spinel MgCr2S4; r²SCAN+rVV10; largest atomic moment 2.79 μB; magnetisation 0.54 T; lead of parallel spins over the best other order 9 meV per magnetic atom
Au1 Cr1 F7 [C2/c]; r²SCAN+U+rVV10; largest atomic moment 1.58 μB; magnetisation 0.00 T; lead of parallel spins over the best other order -11 meV per magnetic atom
SrRu2O6 [P-31m]; r²SCAN; largest atomic moment 1.41 μB; magnetisation 0.00 T; lead of parallel spins over the best other order -206.7 meV per magnetic atom; vs measured: ordered moment 1.3 μB (for Ru)
O6 Si1 V2 [P4_2/mnm]; r²SCAN+U; largest atomic moment 0.80 μB; magnetisation 0.00 T; lead of parallel spins over the best other order -32 meV per magnetic atom
Li3 Mn1 N3 Sr1 [R-3]; r²SCAN; largest atomic moment 1.70 μB; magnetisation 0.00 T; lead of parallel spins over the best other order -90 meV per magnetic atom
Co2 N1 [Pn-3m]; r²SCAN; largest atomic moment 1.69 μB; lead of parallel spins over the best other order -52.6 meV per magnetic atom
Mn2 Si2 Y1 [I4/mmm]; r²SCAN; largest atomic moment 2.37 μB; magnetisation 0.00 T; size of the spin polarisation at Fermi level 0.00 %; lead of parallel spins over the best other order -28 meV per magnetic atom; vs measured: ordered moment 2.4 μB (for Mn)
L21 Ni2MnSb; r²SCAN; largest atomic moment 3.86 μB; magnetisation 0.92 T; size of the spin polarisation at Fermi level 20 %; lead of parallel spins over the best other order 8 meV per magnetic atom; vs measured: saturation moment per atom 0.805 μB (low-temperature magnetization)
ordered FeGa1.5Al2.5 [C2]; r²SCAN; largest atomic moment 0.86 μB; magnetisation 0.00 T; size of the spin polarisation at Fermi level 0.00 %; lead of parallel spins over the best other order -15 meV per magnetic atom
O6 Os1 Sr2 Y1 [P4/mnc]; r²SCAN; largest atomic moment 1.36 μB; magnetisation 0.00 T; lead of parallel spins over the best other order -68 meV per magnetic atom; vs measured: O6 Os1 Sr2 Y1 (P21/c): ordered moment 1.91 μB (powder, for Os, neutron diffraction)
cubic perovskite SrMnO3; r²SCAN+U; largest atomic moment 2.51 μB; magnetisation 0.00 T; lead of parallel spins over the best other order -75 meV per magnetic atom; vs measured: ordered moment 2.6 μB (for Mn, 77 K, neutron diffraction)
inverse trirutile Cr2WO6; HSE; largest atomic moment 2.43 μB; magnetisation 0.00 T; lead of parallel spins over the best other order -15 meV per magnetic atom; vs measured: ordered moment 2.14 μB (for Cr, 4.2 K)
Bi3 Fe1 O6 [Cmc2_1]; r²SCAN+U; largest atomic moment 3.71 μB; magnetisation 0.00 T; lead of parallel spins over the best other order -3 meV per magnetic atom
H1 Ni10 Sr2 [Cmmm]; r²SCAN; largest atomic moment 0.62 μB; magnetisation 0.31 T; size of the spin polarisation at Fermi level 62 %; lead of parallel spins over the best other order 10 meV per magnetic atom
Cr4SnSe8 [F-43m]; r²SCAN (remark: the magnetic order is undecided); largest atomic moment 2.92 μB; magnetisation 0.46 T; size of the spin polarisation at Fermi level 81 %; lead of parallel spins over the best other order 3 meV per magnetic atom
Ni2ThO4 [P4/nmm]; r²SCAN+U; largest atomic moment 1.66 μB; magnetisation 0.00 T; lead of parallel spins over the best other order -54 meV per magnetic atom